DFT results

| compound | symmetry | system | theory | remark | result | experimental value |
|---|---|---|---|---|---|---|
| Zr4Al11Si | Pmmm | - | r2SCAN | - | bulk modulus 112 GPa | - |
| FeTe | Fm-3m | - | MS2 | not the ground state | volume 19.8 Å³/atom | FeTe (P63/mmc): volume = 17.67 Å³/atom (diffraction) |
| K3Mn2I8 | R-3m | - | r2SCAN+U+rVV10 | - | states at the Fermi level 0.53 per eV per atom | - |
| Zn5Se2Te3 | I-4m2 | - | TM | - | hole mass (harmonic mean over directions) 0.245 m_e | - |
| Cs3Sn4Cl12 | Im-3m | - | r2SCAN+rVV10 | - | mean interband ε2 from 800 to 2500 nm 0.06 | - |
| PdSeO3 | - | neutral Pd_Se in a sheet, supercell size: 40 atoms | r2SCAN | doubtful | electron affinity 4.71 eV | - |
| La2Zr2O5S2 | I4/mmm | - | r2SCAN | - | density 5.07 g/cm³; energy above competing phases -9 meV/atom; cohesive energy 6.99 eV/atom | - |
| K3Ta3Si2O13 | P-62m | - | r2SCAN | - | volume 13.3 Å³/atom | volume = 13.34 Å³/atom (diffraction) |